Calculated properties

Formula	Symmetry	System	Method	Remark	Result	expt.
monoclinic Te4 V5	C2/m	no spin	DFT (r2SCAN)	-	volume per atom 20.8 A^3/atom	-
LiCuGeF6	P-31c	-	DFT (r2SCAN)	-	E_hull 87 meV/atom; cohesive energy Ec 4.06 eV atom⁻¹; density 4.20 g/cc	-
trigonal Cl6 Cr1 Na3	P3̄1c	-	r2SCAN+U	-	Cr magnetic moment 2.76 μ_B	-
monoclinic As5 P1 Y6	C2/m	-	DFT (r2SCAN)	-	product of resistivity and electron mean free path along the least favourable axis 102 ×10⁻¹⁶ Ω m²	-
monoclinic Ga1 La2 Ni1	P2₁/m	-	DFT (r2SCAN)	-	ΔHf -0.44 eV atom⁻¹	-
tetragonal Ag1 Sb2 Y1	P4/nmm	-	PBEsol+SOC	-	(1/ρ)(dρ/dT) at 300 K 0.35 % per K; electrical resistivity at 77 K 4.2 uOhm cm; 8 nm wire resistivity at 300 K along the best of three axes 42 uOhm cm; 300 K current-weighted mean free path of conduction electrons 11 nm; Drude scattering time τ at 300 K 11 fs; Wiedemann–Franz electronic thermal conductivity at 300 K 32 W m-1 K-1	-
β-Fe₂O₃	-	-	DFT (r2SCAN)	without LO-TO splitting	maximum zone-center phonon frequency (no LO-TO splitting) 655 cm-1	highest zone-centre phonon = 635 cm⁻¹ (powder, Raman)
tetragonal Au4 Ba2 Ge1 In3	P4̄m2	-	DFT (r2SCAN)	-	interband ε2 at 0.5 eV 79; interband ε2 at 0.75 eV 55; interband ε2 at 1 eV 37; interband ε2 at 1.25 eV 32; interband ε2 at 1.5 eV 25; interband ε2 at 2 eV 15	-
orthorhombic Ca1 Cu1 Ir1	Imma	-	DFT (r2SCAN)	-	Ir magnetic moment 0.31 μ_B	-
tetragonal Li2 Rb2 Se1 Te1	P4mm	-	r2SCAN+rVV10	-	valence-band separation Ev1 − Ev2 0.00 eV	-
monoclinic Gd1 Se4 Si1 Tl1	P2₁	-	r2SCAN+rVV10 shifted to the HSE06 gap	-	index of refraction at 589 nm along a principal axis tilted 48° from a 2.78; n (E ∥ b, λ = 589 nm) 2.80; n(589 nm) at 29° from c 2.82	-
rhombohedral Mg1 Mn1 O6 Ti2	R3	-	r2SCAN+U and HSE06	-	elastic constant C11 333 GPa; elastic constant C12 152 GPa; elastic constant C13 96.9 GPa; elastic constant C33 261 GPa; elastic constant C44 71.2 GPa; elastic constant C14 14.4 GPa	-
rhombohedral Ag1 Ga1 S2	R3m	on the lattice of AgAlS2	hybrid DFT (HSE06)	-	strong optical absorption onset E_onset at 10 μm⁻¹ 3.365 eV; reflectance R at λ = 589 nm 23.66 %; n at 589 nm 2.893; extinction coefficient κ (λ = 589 nm) 0.030; n at 193 nm 2.281; extinction coefficient κ (λ = 193 nm) 1.850	unstrained Ag1 Ga1 S2 (chalcopyrite, I-42d): refractive index = 2.4
orthorhombic Ca1 Rh1 Sr3	Ima2	-	DFT (r2SCAN)	-	4d orbital population per Rh atom (occupied states) 9.1; rhodium 4d band centre (filled states only, Fermi level at zero) -1.75 eV	-
cubic K3 S3 Sb1	P2₁3	-	r2SCAN+rVV10	-	ΔHf -1.18 eV atom⁻¹	-
Pb(001)/olivine-type BeAl₂O₄(101)	-	-	r2SCAN+rVV10 with HSE06 band edges	-	φBn 4.48 eV	-
hexagonal Fe3 Ga1 Si2	P6/mmm	-	hybrid DFT (HSE06)	-	volume per atom 14.1 A^3/atom	-
trigonal Cl6 Cr1 In1 V1	P312	-	r2SCAN+U+rVV10 shifted to the HSE06 gap	-	RI (long-wavelength limit) 2.06; ε∞ 4.23; n at 589 nm 1.75; static electronic birefringence 0.013; optical anisotropy Δn (589 nm) 0.010; photon energy at which the direct absorption coefficient reaches 1 μm⁻¹ 1.75 eV	-
cubic Ba4 La1 O12 Sn3	Im3̄m	-	hybrid DFT (HSE06)	-	highest O on-site moment magnitude within atom-centered spheres 0.13 μ_B	-
Y5Pd4Si6	Immm	-	DFT (r2SCAN)	-	NN Si–Si separation 2.40 Å; shortest Pd–Si distance 2.49 Å; shortest Y–Si distance 2.85 Å	-
tetragonal rutile SnO₂	-	oxygen divacancy	PBE0	at or just beyond a band edge in HSE06	charge-state transition level (+1/+2) referenced to the VBM 3.32 eV; charge-state transition level (+1/+2) under the CBM 0.23 eV	-
15R-SiC	-	substitutional nickel on the silicon site, site 3a at 0 0 0, in the growth that favours it most	r2SCAN with HSE06 band edges	-	formation energy (EF = Eg/2) 4.20 eV	-
Cu2MgO4	Cmcm	-	DFT (r2SCAN)	-	average net Bader charge per Cu atom 1.42 e; average net Bader charge per Mg atom 1.77 e; average net Bader charge per O atom -1.15 e	-
VNi9In2	P4/mmm	-	DFT (r2SCAN)	-	elastic constant C11 264 GPa; elastic constant C12 160 GPa; elastic constant C13 156 GPa; elastic constant C33 263 GPa; elastic constant C44 116 GPa; elastic constant C66 123 GPa	-
Ag2ZnGeTe4	I-4	holes	HSE06+SOC	-	maximum power factor per unit relaxation time (PF/τ) at 300 K 4.7 ×10¹⁰ W/(m K² s); maximum power factor per unit relaxation time (PF/τ) at 600 K 15 ×10¹⁰ W/(m K² s); maximum power factor per unit relaxation time (PF/τ) at 900 K 29 ×10¹⁰ W/(m K² s)	-
rhombohedral Au4 Ca2 Mg1 Sr1	R3̄m	-	DFT (r2SCAN)	-	density of electronic states at εF 0.59 per eV per atom	-
monoclinic H1 I1 O1 Sr1	C2/m	-	hybrid DFT (HSE06)	-	calculated band-gap energy 4.93 eV	-
VSe4	C2/c	-	r2SCAN+rVV10	-	ratio of bulk to shear moduli (K/G) 2.06; longitudinal wave velocity 2.68 km/s; shear wave velocity 1.45 km/s; mean sound velocity vm 1.62 km/s; Debye characteristic temperature 166 K; amorphous limit of the lattice thermal conductivity 0.37 W m-1 K-1	-
tetragonal Cr1 H4 V1	P4/mmm	-	DFT (r2SCAN)	-	density 4.62 g/cc; energy above the convex hull of competing phases -18 meV/atom; cohesive energy Ec 3.08 eV atom⁻¹; electronic density of states at the Fermi level N(EF) 0.23 per eV per atom	-
monoclinic H3 La3 O8 V1	P2₁/m	-	r2SCAN+U	-	elastic constant C44 41.1 GPa; elastic constant C55 43.6 GPa; elastic constant C66 29.2 GPa; elastic constant C15 -2.3 GPa; elastic constant C25 -4.3 GPa; elastic constant C35 -0.9 GPa	-
film of ZnZr on a-HfO₂	-	-	DFT (r2SCAN)	a learned potential made the glass	vacuum WF of the gate electrode with the dielectric removed 3.396 eV; work per unit area to separate the interface without relaxation 2.840 J/m^2	-
triclinic F2 Mg1 Mn1 O8 P2 V1	P1	-	r2SCAN+U	-	volume per atom 11.8 A^3/atom	-